CaZnAl6 (P4/mmm) by LAK -> ΔH_f -0.09 eV per atom
Hf2Se8SiZr (P-42m) by r2SCAN meta-GGA -> ΔH_f -1.04 eV per atom
C2HfSi (P63mc) by DFT-LDA -> ΔH_f -0.05 eV per atom
IrPb2 (Fm-3m) by rSCAN -> ΔH_f 0.05 eV per atom
AsIn2Sb (Ima2) by MS1 (remark: doubtful: it includes the strain energy of another functional's geometry) -> ΔH_f -0.17 eV per atom
Cu3F7Zn (R3m) by r²SCAN+U -> ΔH_f -1.82 eV per atom
AgHgSr2 (Amm2) by rVV10 (remark: doubtful: it includes the strain energy of another functional's geometry) -> ΔH_f -0.44 eV per atom
P4S10 (P-1) by r²SCAN+D4 -> ΔH_f -0.21 eV per atom [experimental value: formation enthalpy -308.9 kJ/mol (298 K)]
AgErPb (P-62m) by r2SCAN meta-GGA -> ΔH_f -0.45 eV per atom
Ba2Eu2Cu2Ti2O11 (P4/mmm) by r²SCAN+U -> ΔH_f -2.81 eV per atom
Al2KRbSn2 (P4mm) by r2SCAN meta-GGA -> ΔH_f -0.22 eV per atom
O6SiSnZn2 (R3) by RPA@r²SCAN -> ΔH_f -2.08 eV per atom
La3Se4Sr (Cmmm) by r²SCAN+rVV10 -> ΔH_f -2.27 eV per atom
CuHfO6Y2 (C2/c) by r2SCAN meta-GGA -> ΔH_f -3.20 eV per atom
TlBa2PbTi2Nb2O12 (P-4m2) by r2SCAN meta-GGA -> ΔH_f -2.85 eV per atom
Cu2Mg2O3 (I41/amd) by r2SCAN meta-GGA -> ΔH_f -1.67 eV per atom
AgGePd5 (P4/mmm) by r2SCAN meta-GGA -> ΔH_f -0.25 eV per atom
S2Sb3 (R-3m) by DFT (PBEsol) -> ΔH_f -0.10 eV per atom
HgPd2Zr6 (I4/mmm) by r2SCAN meta-GGA -> ΔH_f -0.40 eV per atom
BaMg3 (Pmmm) by PET-OMat-S (machine-learned potential) -> ΔH_f 0.01 eV per atom
SSn (R3) by r²SCAN+rVV10 -> ΔH_f -0.46 eV per atom [experimental value: SSn (Pnma): formation enthalpy -100 kJ/mol (298 K)]
CoHf2Sn2Zr4 (Amm2) by WC (remark: doubtful: it includes the strain energy of another functional's geometry) -> ΔH_f -0.43 eV per atom
F4NaY (P4/mmm) by r2SCAN meta-GGA -> ΔH_f -3.99 eV per atom [experimental value: F4NaY (alloy, P-6): formation enthalpy -2311 kJ/mol, or -3.992 eV/atom (298 K, oxide melt solution calorimetry)]
NbNi3Zn2 (P4/mmm) by r2SCAN meta-GGA -> ΔH_f -0.23 eV per atom
Nb2ScSi2 (P4/mbm) by DFT-LDA -> ΔH_f -0.79 eV per atom
Ac2O6TiZn (P4mm) by r2SCAN meta-GGA -> ΔH_f -3.23 eV per atom
CaGaSc (P4/nmm) by HSE06 hybrid DFT -> ΔH_f -0.44 eV per atom
LiBH4·H2O (P21/c) by r²SCAN+rVV10 -> ΔH_f -0.62 eV per atom
Sc7Sn3N2 (I4/mmm) by r2SCAN meta-GGA -> ΔH_f -1.21 eV per atom
BaIrCuZn (R3m) by MACE-MPA-0 (machine-learned potential) -> ΔH_f -0.18 eV per atom
Cs3Na2Cl3IBr (I-4m2) by PET-MAD-S 1.6 (machine-learned potential) -> ΔH_f -1.99 eV per atom
Ca2PbSnTe4 (P4/mmm) by r2SCAN meta-GGA -> ΔH_f -1.15 eV per atom